Formula; Symmetry; System; Method; Remark; Result; experimental value
La2Pd6Sb; C2/m; -; r2SCAN meta-GGA; -; volume 20.1 Å³/atom; -
ZnMn2F6; P42/mnm; (110) surface, ending in 3 F over Zn2Mn4F6; r2SCAN+U; -; moment within spheres of topmost atoms (Mn) 4.16 μB; -
Y2In3UTe6; C2/m; -; HSE06 hybrid DFT; -; calculated band gap 0.38 eV; -
Dy3Fe2Si3; Cmcm; -; r2SCAN meta-GGA; -; states at the Fermi level 0.60 per eV per atom; -
Au3C; R-3m; -; HSE06 hybrid DFT; -; calculated band gap 0.00 eV; -
SrSnO3; R-3c; -; HSE06 hybrid DFT; -; calculated band gap 3.51 eV; SrSnO3 (Pnma): band gap 4.1 eV
CB4Cl6O; R3m; at 3 GPa; HSE06+D3(BJ); -; lowest optical phonon at the zone centre (negative if imaginary) 40.77 cm⁻¹; -
Pbam Ti9Se2(010) on Pa-3 SrN2O6(100); -; -; r2SCAN+rVV10; this method failed a lab check: work of separation; work of separation 3.81 J/m²; -
Ba2U2O7; Imma; -; r2SCAN+U and HSE06; -; static dielectric constant 19.1; -
SrTeSe2; P1; -; r2SCAN+rVV10; -; "mean Bader basin volume (Sr) 19.9 Å³; mean Bader basin volume (Te) 31.6 Å³; mean Bader basin volume (Se) 33.6 Å³"; -
Sr29Ac2O32; C2/m; -; HSE06 hybrid DFT; -; calculated band gap 4.34 eV; -
CaAg2GeSe4; I222; holes; r2SCAN with spin–orbit coupling; The undoped crystal's own electrons and holes change the coefficient by 10 μV/K or more up to 10¹⁸ per cm³ at 300 K, up to 10¹⁹ at 600 K and up to 10¹⁹ at 900 K, and the second set's often at heavier doping and lower temperature too. Those values hang on the gap, and on giving electrons and holes the same relaxation time. r2SCAN usually makes a gap too narrow. HSE06 gives these bands a gap of 0.63 eV; "Seebeck coefficient at 900 K (doping 1e+18 per cm³) 9 μV/K; Seebeck coefficient at 900 K (doping 1e+19 per cm³) 89 μV/K; Seebeck coefficient at 900 K (doping 1e+20 per cm³) 144 μV/K"; -